Calculated properties

1. Li2(OH)I (#62): r2SCAN shifted to the HSE06 gap with spin–orbit coupling photon energy at which the direct absorption coefficient reaches 1 μm⁻¹ 5.24 eV, calculated absorption edge offset above E_g 0.04 eV, photon energy at which the direct absorption coefficient reaches 10 μm⁻¹ 6.04 eV, coefficient of direct absorption for 589 nm light 0.00 per μm, ideal solar cell efficiency for a 0.5 μm thick absorber with direct absorption only 0.0 %
2. Au3InSn3 (#148): PET-OMat-S (machine-learned potential) incompressibility 49 GPa
3. lacunar spinel AlMo4S8 (#216), neutral Al monovacancy, in the aluminum-rich limit: r²SCAN unrelaxed E_form 4.87 eV, variation of the total magnetic moment -3 μ_B
4. LaPd2 (#63): r²SCAN elastic stiffness constant C44 14.1 GPa, elastic stiffness constant C55 45.0 GPa, elastic stiffness constant C66 23.8 GPa
5. RhC6N6H3 (#162), lattice parameters set to CoC6N6H3 values: HSE06+BSE lowest optically allowed excitonic transition energy 6.182 eV, refractive index at 589 nm including excitonic effects 1.825
6. LaMg2CrN4 (#31): r²SCAN avg. spin mag. moment per Cr (own + induced) 1 μ_B
7. C-type RhP3O9 (Cc): r²SCAN ΔH_f -2.0 eV per atom
8. CdHgZn2Te4 (#8), uniaxial [100] strain of +1%: PBEsol calculated direct band gap 0.360 eV
9. AgInHfS4 (Imma), electrons: r2SCAN with spin–orbit coupling (remark: The undoped crystal's own electrons and holes change the coefficient by 10 μV/K or more up to 10¹⁸ per cm³ at 900 K, and the second set's often at heavier doping and lower temperature too. Those values hang on the gap, and on giving electrons and holes the same relaxation time. r2SCAN usually makes a gap too narrow. HSE06 gives these bands a gap of 1.55 eV) Seebeck coefficient at 300 K and a carrier concentration of 1e+18 cm⁻³ -370 uV/K, Seebeck coefficient at 300 K and a carrier concentration of 1e+19 cm⁻³ -184 uV/K, Seebeck coefficient at 300 K and a carrier concentration of 1e+20 cm⁻³ -60 uV/K, Seebeck coefficient at 300 K and a carrier concentration of 1e+21 cm⁻³ -43 uV/K
10. FeNF2 (#12): r2SCAN+U+rVV10 and HSE06 ion-clamped dielectric constant 1.94, lattice contribution to the permittivity ε_latt 1.53, real part of the refractive index 1.39, Δn 0.107, reflectance in the transparent region below the gap 0.027, high-frequency polarizability α_∞ 3.65 Å³ per formula unit
11. CaEu2SbO6 (P21/c): r²SCAN cell volume per atom 14 Å3/atom
12. C20H18 (#5): r2SCAN+rVV10 cell volume per atom 9 Å3/atom [experimental value: volume = 9.16 Å³/atom (130 K, diffraction)]
13. amorphous Si66Zr19La15 oxynitride with 31% N: r2SCAN+rVV10 (remark: a learned potential made the glass) Cahill-Pohl minimum thermal conductivity at 300 K 1.1 W/(m K), high-temperature k_min from the Cahill model 1.3 W/(m K), speed of sound (longitudinal) 6.12 km s⁻¹, shear wave velocity 3.36 km s⁻¹
14. Li3CaMnN3 (#148): r²SCAN net magnetic moment μ 0.0 μB per atom
15. BaGeSi3O9 (#188), Ba monovacancy: r2SCAN with HSE06 band edges (remark: further charges may be stable) zero-phonon line (ZPL) for electron capture at q = -1 4.09 eV, lattice relaxation energy for electron capture by the -1 charge state 1.43 eV, average phonon energy ⟨ħω⟩ for electron trapping at a defect of charge -1 81 meV, lower limit on the Huang–Rhys factor for electron capture by a center of charge -1 17.6, classical electron capture barrier for charge state -1 1.24 eV, luminescence peak if a centre of charge -1 captures an electron radiatively 2.66 eV
16. SnSe2 on HfNI: r2SCAN+rVV10 interlayer binding energy per unit area 13.8 meV/Å², vdW gap width 3.71 angstrom, interface dipole energy 0.0620 eV
17. CaRhIn4 (#51), (211)-oriented surface: r²SCAN (remark: on (211), next to Rh) energy barrier for dissociating gaseous CH4 on the surface (r²SCAN) 0.693 eV, r2SCAN activation energy for dissociation of adsorbed CH4 0.90 eV, r2SCAN saddle-point energy for CH4 dissociation 0.69 eV
18. Rb2UHfO6 (#225): r2SCAN shifted to the HSE06 gap with spin–orbit coupling n(0) 2.05, ion-clamped dielectric constant 4.20, real refractive index (589 nm) 2.11, Abbe number V_d 22, photon energy at which the direct absorption coefficient reaches 1 μm⁻¹ 3.50 eV, calculated absorption edge offset above E_g 0.06 eV
19. Sr2Hf3O8 (#12), mobile electrons: HSE06 with spin–orbit coupling Seebeck coefficient at 600 K and a carrier concentration of 1e+18 cm⁻³ -670 uV/K, Seebeck coefficient at 600 K and a carrier concentration of 1e+19 cm⁻³ -472 uV/K, Seebeck coefficient at 600 K and a carrier concentration of 1e+20 cm⁻³ -278 uV/K, Seebeck coefficient at 600 K and a carrier concentration of 1e+21 cm⁻³ -112 uV/K
20. tetragonal InGaAs2(100) [zincblende (110)]/rhombohedral Ba2BiSbO6(11-20) heterojunction: r2SCAN+rVV10 with HSE06 band edges E_v(film) - E_v(substrate) 1.18 eV, E_c(film) - E_c(substrate) -0.96 eV
21. CrGeNbO6 (#102): r2SCAN+U and HSE06 maximum longitudinal piezoelectric stress coefficient 0.98 C/m², longitudinal d_max 3.7 pC/N, maximum shear piezoelectric charge constant 8.6 pC/N, magnitude of the hydrostatic piezoelectric coefficient d_h 1.9 pC/N, largest longitudinal piezoelectric voltage constant 18.9 mV m/N, square of the maximum thickness-mode electromechanical coupling factor 1.4 %
22. RbY3F10 (#225): r²SCAN calculated electronic band gap 7.8 eV
23. powellite (CaMoO4), La replacing Ca: r2SCAN with HSE06 band edges (remark: further charges may be stable) (0/+) thermodynamic transition level above the valence band edge 3.78 eV, (0/+) thermodynamic transition level below the conduction band edge 1.10 eV
24. Cs2MnBr4 (#62): r2SCAN+U+rVV10 calculated electronic band gap 4.1 eV